Computed values

PBEsol gives B2NP (I-42d, tetragonal) a CBM effective mass of 0.33 mₑ.
a learned potential, quasi-harmonic to first order, on a structure that the potential relaxed and DFT didn't predicts that GdMgAg2 (Fm-3m) has an αc (300 K, MLIP) of 15.1 ppm/K.
r2SCAN+U predicts that LiCo2AuO4 (P-3m1, trigonal) has a volume of 9 Å^3/atom.
r2SCAN+U predicts that Mg2CoMoO6 (R3) has a density ρ of 4.71 g/cm3 and a decomposition energy (negative if stable) of 50 meV atom⁻¹.
isotropic Eliashberg theory in PBEsol predicts that CaAu (Cmcm, orthorhombic) has a superconducting Tc within the isotropic approximation to Eliashberg theory of 0.0 K.
r2SCAN, harmonic predicts that double perovskite La2MgGeO6 (element: La) has an RMS displacement of La along one axis at 298 K (r2SCAN) of 0.07 Å.
PBEsol gives hexagonal diamond Si (P63/mmc) (+1.6% uniaxial strain along [11-20]) a frequency of the lowest Γ-point optical mode (negative values denote imaginary frequencies) of 93.91 cm^-1.
r²SCAN predicts that Zr3GeO8 (I-42m, tetragonal) has a density ρ of 5.97 g/cm3, a decomposition energy (negative if stable) of 2 meV atom⁻¹ and a cohesive energy of 6.91 eV/atom.
Experimentally, unstrained TiB2 (P6/mmm) has a volume of 8.55 Å³/atom (diffraction). PBE gives AlB2-type TiB2 ((0001) biaxial strain, ε = -1%) a volume of 8 Å^3/atom.
PBEsol predicts that AlBP2 (R3m, rhombohedral) (uniaxial [11-20] strain of +1%) has a frequency of the lowest Γ-point optical mode (negative values denote imaginary frequencies) of 128.0 cm^-1, a directionally averaged lattice thermal conductivity κL at room temperature of 56.98 W m-1 K-1, a 300 K lattice thermal conductivity (LTC) transverse to the c axis of 56.92 W m-1 K-1, a c-axis lattice thermal conductivity at room temperature of 57.11 W m-1 K-1 and a κl,avg (300 K, no isotope scattering) of 57.77 W m-1 K-1.
r²SCAN gives Ca3ZnO4 (P-6m2, hexagonal) an enthalpy of formation of -2.7 eV/atom.
r2SCAN+rVV10 gives Si2O3(OH)2·3H2O (P1, triclinic) a volume of 11 Å^3/atom.
PET-OMAD-S (machine-learned potential) gives Ti2AlB6 (R-3m, rhombohedral) a bulk modulus B0 of 228 GPa.
r²SCAN gives Pd2TiIn (Fm-3m) a calculated Eg of 0.0 eV.
HSE06 predicts that CdGeSiO5 (C2/c) has a calculated Eg (direct) of 4.73 eV, a density ρ of 5.62 g/cm3 and a decomposition energy (negative if stable) of 24 meV atom⁻¹.
r²SCAN predicts that ScIr2Al (Fm-3m, cubic) has a density ρ of 12.72 g/cm3, a decomposition energy (negative if stable) of -10 meV atom⁻¹, a cohesive energy of 6.56 eV/atom and an electronic DOS g(EF) of 0.06 per eV per atom.
r²SCAN predicts that Ca(OH)Cl (P63mc, hexagonal) has a density ρ of 2.42 g/cm3, a decomposition energy (negative if stable) of -62 meV atom⁻¹ and a cohesive energy of 4.49 eV/atom.
r2SCAN+rVV10 predicts that Eu8Bi4H2O (I4/mmm) has a density ρ of 8.42 g/cm3, a decomposition energy (negative if stable) of 5 meV atom⁻¹, a cohesive energy of 3.79 eV/atom and an electronic DOS g(EF) of 0.25 per eV per atom.
PBE predicts that K3AlH6 (P21/c, monoclinic) has a magnetization M of 0.0 Bohr magnetons per atom.
In the lab, PbWO4 (scheelite, I41/a) shows a band gap of 3.9 eV. r2SCANh gives PbWO4 (Cmc21, orthorhombic) a calculated Eg of 2.6 eV.
PBEsol+DMFT at 600 K, paramagnetic predicts that Rb2MnCl5 (P4/nmm, tetragonal) (double counting: following, kelvin: 600) has a paramagnetic bandgap Eg calculated with DMFT of 1.4 eV, a max. long-lived local moment mz (DMFT, PM phase) of 4.0 μ_B and a maximum DMFT instantaneous local moment √⟨m_z²⟩ of 4.12 μ_B.
PBE+D3(BJ) predicts that a free-standing 2D crystal of SnCuO2 (P4mm, tetragonal) (3-layer-thick film) has a cleavage energy of 0.4 J m-2.
r²SCAN predicts that Ca2ScPt5B2 (P4/mbm, tetragonal) has a volume of 16 Å^3/atom.
PBE gives CuRh (P4/mmm, tetragonal) a density of states within about 0.4 eV of the Fermi energy of 1.510 states/eV per atom, an arithmetic mean of the Voigt and Reuss shear moduli of 54.15 GPa, a VRH-averaged elastic modulus E of 148.0 GPa, an alloy formation energy referenced to the Fm-3m phases of rhodium and copper of 146.4 meV atom⁻¹, a Poisson's ratio from the Hill-averaged bulk and shear moduli of 0.366 and a longitudinal sound speed in the polycrystalline material of 4.973 km/s.
PBE gives Zr2NiAs2 (P63/mmc, hexagonal) a volume of 18 Å^3/atom.
MACE-MPA-0+D3(BJ) (machine-learned potential) predicts that a free-standing 2D crystal of PbSnI6 (R3, rhombohedral) (1-layer) has a cleavage energy of 0.2 J m-2.
optB88-vdW predicts that a free-standing 2D crystal of ZrSSe (in-plane strain: +1.5%, biaxial) has a mh* (harmonic average over directions) of 0.217 mₑ, a strain energy of 4.939 meV atom⁻¹ and an avg. in-plane σ2D (tension > 0) of 1.265 N/m.
PBEsol predicts that LiMgCdIn (F-43m, cubic) has a density ρ of 5.35 g/cm3 and an electronic DOS g(EF) of 0.31 per eV per atom.
r2SCAN+rVV10 predicts that FeTeBr7 (P1, triclinic) has an enthalpy of formation of -0.5 eV/atom.
LDA gives Na5Mg (P-62m, hexagonal) a calculated Eg of 0.0 eV.
MACE-MPA-0+D3(BJ) (machine-learned potential) predicts that Cd2HgZn3S6 (P3m1) has a volume of 22 Å^3/atom.
r2SCAN+U gives Ca4Fe3TaO12 (P-1, triclinic) a maximum local moment m_max of 3.94 μ_B, a volume magnetization μ0M of 0.67 T and an energetic preference for ferromagnetism over the lowest-lying alternative ordering of 6 meV per magnetic atom.